Compound; Space group; Case; Functional; Remark; Result; observed
OsPdAs; F-43m; -; PET-OMat-S (machine-learned potential); without LO-TO splitting; highest zone-center phonon frequency 237 cm⁻¹; -
K2LiRhBr6; P-3m1; -; r2SCAN+rVV10; -; mean electron effective mass 1.10 electron masses; -
Ni10Zn8PbTe2; I4/mmm; -; r2SCAN meta-GGA; -; "density 8.83 g/cm³; cohesive energy 3.33 eV/atom; states at Fermi level 0.369 per eV per atom"; -
amorphous Si79B11Li10 oxide; -; -; r2SCAN+rVV10; a learned potential made the glass; "longitudinal speed of sound 5.58 km/s; transverse speed of sound 3.47 km/s"; -
monolayer WSSe (S side down) on 1T-TaS2; -; -; r2SCAN+rVV10; -; "unrelaxed work of separation 0.309 J/m²; spacing 3.24 Å; work function of the contact 5.19 eV"; -
bcc molybdenum; -; under uniaxial strain of -2.4% in the [001] direction; AM05; -; calculated band gap 0.00 eV; unstrained Mo (Im-3m): band gap = 0 eV (a metal, no gap)
Pt2Zn3Sn2; P63/mmc; Al substituting for Zn (9-fold site), 1 in 18; r2SCAN+SOC; doubtful: it includes the strain energy of another functional's geometry; substitution energy -0.57 eV; -
VNb2Rh3; P4/mmm; -; DFT (PBEsol); -; bulk modulus 247 GPa; -